Computed values

Q: What does r2SCAN meta-GGA give for LuMg2Ir [Cmcm]?
A: The cell volume per atom is 21 A^3/atom.

Task: estimate the r2SCAN meta-GGA result for CaPrGe3 [Cmcm].
Answer: cell volume per atom 24 A^3/atom

Q: What does HSE06+D3(BJ) give for HfTi2S6 [P-31m]?
A: The cell volume per atom is 19 A^3/atom.

Task: estimate the PET-OMAD-S (machine-learned potential) result for Ti4CN3 [Cmmm] (-0.8% uniaxial deformation along [010]).
Answer: cell volume per atom 9 A^3/atom

Task: estimate the r2SCANh result for Ti3GeO8 [C222].
Answer: cell volume per atom 11 A^3/atom

Q: What does r2SCAN meta-GGA give for FeIr3 [P4/mmm] (+1.2% equibiaxial strain in (110))?
A: The cell volume per atom is 14 A^3/atom.

Q: What does r2SCAN meta-GGA give for Ni4V6O15 [C2/c]?
A: The cell volume per atom is 10 A^3/atom.

Q: What does r2SCAN meta-GGA give for LiHoW2O8 [P2/c]?
A: The cell volume per atom is 12 A^3/atom.

Task: estimate the MACE-MPA-0 (machine-learned potential) result for MgPtGa [P-62m].
Answer: cell volume per atom 17 A^3/atom

Task: estimate the PET-MAD-S 1.6 (machine-learned potential) result for A15 Ti3Ir [Pm-3n].
Answer: cell volume per atom 16 A^3/atom
As measured, it has a volume of 15.64 Å³/atom (diffraction).

Task: estimate the r2SCAN meta-GGA result for La13Gd3O24 [P1].
Answer: cell volume per atom 18 A^3/atom

Q: What does r2SCAN meta-GGA give for SrPdCl6 [R-3m]?
A: The cell volume per atom is 28 A^3/atom.

Task: estimate the DFT-LDA result for dreyerite (bismuth vanadate).
Answer: cell volume per atom 14 A^3/atom
When it is measured, the volume is 14.63 Å³/atom (diffraction).

Task: estimate the r2SCAN meta-GGA result for NbMn4Al [F-43m].
Answer: cell volume per atom 13 A^3/atom

Task: estimate the HSE06 hybrid DFT result for RuSn2 [I4/mcm] (+2% equibiaxial strain in (110)).
Answer: cell volume per atom 20 A^3/atom
As measured, unstrained RuSn2 (I4/mcm) has a volume of 19.37 Å³/atom (diffraction).

Task: estimate the r2SCAN meta-GGA result for Pt2CdZn [P4/mmm].
Answer: cell volume per atom 16 A^3/atom
As measured, Pt2CdZn (P4/mmm) has a volume of 15.22 Å³/atom (diffraction).

Task: estimate the DFT (PBEsol) result for GaAl3P2As2 [Pmm2] (under 1.5 GPa).
Answer: cell volume per atom 21 A^3/atom

Task: estimate the r2SCAN+rVV10 result for Sr3MgAs6O18I2 [R3].
Answer: cell volume per atom 15 A^3/atom

Q: What does r2SCAN meta-GGA give for LaAuIn [P-62m]?
A: The cell volume per atom is 25 A^3/atom.
In experiments on LaAuIn (P-62m), the volume is 24.79 Å³/atom (diffraction).

Q: What does HSE06 hybrid DFT give for Cu2MnSbS4 [I-42m]?
A: The cell volume per atom is 21 A^3/atom.

Task: estimate the r2SCAN meta-GGA result for Ta2Nb10InSn3 [Pmmm].
Answer: cell volume per atom 19 A^3/atom

Task: estimate the DFT (PBEsol) result for ZnSc2ZrN4 [I-4].
Answer: cell volume per atom 14 A^3/atom

Q: What does r2SCAN meta-GGA give for K2Sb4O11 [R-3c]?
A: The cell volume per atom is 12 A^3/atom.

Task: estimate the r2SCAN meta-GGA result for Ni2NbSb [P6_3/mmc].
Answer: cell volume per atom 15 A^3/atom

Q: What does r2SCAN meta-GGA give for NdZrIr [Pnma]?
A: The cell volume per atom is 24 A^3/atom.

Task: estimate the PET-MAD-S 1.6 (machine-learned potential) result for NaAuC2 [P4/mmm] (+1% equibiaxial strain in (001)).
Answer: cell volume per atom 18 A^3/atom

Task: estimate the r2SCAN meta-GGA result for ZrTiGa2 [Pmmm].
Answer: cell volume per atom 17 A^3/atom

Q: What does r2SCAN meta-GGA give for Y3Pd5Ag [P63/mcm]?
A: The cell volume per atom is 19 A^3/atom.

Q: What does r2SCAN meta-GGA give for Zr4CoRu3 [P4/mmm]?
A: The cell volume per atom is 17 A^3/atom.

Q: What does r2SCAN meta-GGA give for Na3As-type sodium phosphide?
A: The cell volume per atom is 23 A^3/atom.
In the lab, it shows a volume of 23.32 Å³/atom (165 K, diffraction).

Task: estimate the DFT (PBEsol) result for Nb3Ru [Pm-3n].
Answer: cell volume per atom 17 A^3/atom

Q: What does r2SCAN meta-GGA give for barium indate (Ba2In2O5) [I-42m]?
A: The cell volume per atom is 17 A^3/atom.
In experiments on Ba2In2O5 (Ima2), the volume is 16.97 Å³/atom (diffraction).